CaAu4In2 (I4/mmm, no. 139) was studied in PBEsol, where its formation energy equals -0.43 eV per atom.

Tl3AsS3 (R3m, no. 160) was studied in r²SCAN+rVV10 (remark: without LO-TO splitting), where its top zone-centre optical mode equals 355 cm⁻¹. Experimentally, it has a highest zone-centre phonon of 357 cm⁻¹ (powder, 77 K, infrared absorption).